{"compound": "CuHf2O5", "space_group": "P1", "method": "r2SCAN", "largest atomic moment [μB]": 0.58, "magnetisation [T]": 0.00, "lead of parallel spins over the best other order [meV per magnetic atom]": -59}
{"compound": "KMgCl2F", "space_group": "P4/mmm", "method": "r2SCAN", "nearest neighbours (Mg–F) [Å]": 1.93, "nearest neighbours (Mg–Cl) [Å]": 2.56, "nearest neighbours (K–Cl) [Å]": 3.20}
{"compound": "AlB2-type yttrium diboride", "method": "MS2", "lattice constant a [Å]": 3.275, "lattice constant c [Å]": 3.862, "measured": "a = 3.3 Å (AlB2 type)"}
{"compound": "Sr2CuO2Cl", "space_group": "R-3m", "method": "r2SCAN", "bulk over shear modulus": 2.71, "longitudinal sound speed [km/s]": 4.56, "transverse sound speed [km/s]": 2.27, "mean sound speed [km/s]": 2.55, "Debye temperature [K]": 274, "minimum lattice thermal conductivity [W/(m K)]": 0.66}
{"compound": "P3_121 bismuth phosphate (10-10) covered by P6_3/mmc terbium(0001)", "method": "r2SCAN+rVV10", "shortest distance across [Å]": 2.19}
{"compound": "tetragonal copper cadmium germanium selenide", "system": "F replacing Se", "method": "HSE06", "transition level above valence band (+1/0) [eV]": 0.85, "transition level below conduction band (+1/0) [eV]": 0.00}
{"compound": "CsNaLiAlO3", "space_group": "C2/m", "method": "PBE0", "formation energy [eV/atom]": -2.10}
{"compound": "Mg2AgInSe4", "space_group": "I-42m", "system": "at 2 GPa", "method": "r2SCAN", "calculated smallest direct gap [eV]": 1.806}
{"compound": "CaLa4Pt4", "space_group": "I4/m", "method": "r2SCAN", "plasma frequency [eV]": 3.36, "rms Fermi velocity [×10⁵ m/s]": 4.22, "resistivity times mean free path [×10⁻¹⁶ Ω m²]": 19.5, "lowest plasma frequency [eV]": 2.86, "highest plasma frequency [eV]": 4.20, "resistivity times mean free path along best axis [×10⁻¹⁶ Ω m²]": 12.6}
{"compound": "Zn3Co3(AsO4)4", "space_group": "P2_1/c", "method": "HSE06", "calculated least direct gap [eV]": 3.72}
{"compound": "BiTeI", "space_group": "P3m1", "method": "r2SCAN+D4", "formation energy [eV/atom]": -0.42, "measured": "formation enthalpy = -82.58 kJ/mol (298 K, EMF data of Aliev and Babanly 2008)"}
{"compound": "monolayer antimonene on Tl(0001)", "method": "r2SCAN+rVV10", "unrelaxed work of separation [J/m²]": 0.498, "spacing [Å]": 3.06, "work function of the contact [eV]": 3.61}
{"compound": "W5Mo", "space_group": "P4/mmm", "method": "r2SCAN+SOC", "volume [Å³/atom]": 15.9}
{"compound": "Ba2Si5N8", "space_group": "Pmn21", "system": "C on N's site, site 2a at 0 0.58 0.1", "method": "r2SCAN with HSE06 band edges", "remark": "further charges may be stable", "zero phonon line (electron capture at charge 0) [eV]": 2.69, "relaxation energy (electron capture at charge 0) [eV]": 0.85, "mean phonon energy (electron capture at charge 0) [meV]": 82, "lower bound on the Huang Rhys factor (electron capture at charge 0)": 10.3, "classical barrier to nonradiative capture (electron capture at charge 0) [eV]": 1.01, "emission peak if radiative (electron capture at charge 0) [eV]": 1.84}
{"compound": "Nb4GaC2", "space_group": "R-3m", "method": "r2SCAN", "highest phonon energy [meV]": 79}
{"compound": "In2O3", "space_group": "C2/m", "method": "r2SCAN+D4", "volume [Å³/atom]": 12.2, "measured": "In2O3 (R-3c): volume = 12.61 Å³/atom (diffraction)"}
{"compound": "C14H18N2O5", "space_group": "P-1", "method": "r2SCAN+rVV10", "mean electron effective mass [m_e]": 4.50}
{"compound": "ScGaO3", "space_group": "R3", "system": "Ti substituting for Sc (site 1 of 2), 1 in 8", "method": "r2SCAN+D3(BJ)-ATM", "calculated widest gap near the Fermi level [eV]": 3.607, "calculated gap between filled and empty levels [eV]": 0.940}
{"compound": "CaFeF5", "space_group": "C2/c", "method": "r2SCAN+U", "hole mass (normal to the bc plane) [m_e]": 1.2, "hole mass (along b) [m_e]": 41}
{"compound": "Tl3Bi2SbSe6", "space_group": "C2/m", "system": "121Sb Mössbauer spectrum", "method": "r2SCAN+rVV10", "isomer shift against InSb (Sb) [mm/s]": -7.91, "quadrupole coupling (Sb) [mm/s]": 0.16, "field gradient Vzz (Sb) [×10²¹ V/m²]": -0.37, "field gradient's asymmetry (Sb)": 0.70}
{"compound": "AgCoRhF6", "space_group": "P312", "method": "r2SCAN+U", "remark": "without LO-TO splitting", "highest zone-center phonon frequency [cm-1]": 501}
{"compound": "Ba2Zn2GePb", "space_group": "Amm2", "method": "SG4", "volume [Å³/atom]": 29.3}
{"compound": "Ti6Ga2N", "space_group": "P4/mmm", "system": "neutral B in an interstitial position, 36-atom cell, from the pure elements", "method": "HSE06", "remark": "doubtful: it includes the strain energy of another functional's geometry", "formation energy [eV]": 0.12}
{"compound": "Ti2Sn3C5", "space_group": "P3m1", "method": "PBEsol", "remark": "doubtful", "lattice thermal conductivity along the c axis at 300 K [W/(m K)]": 21.64}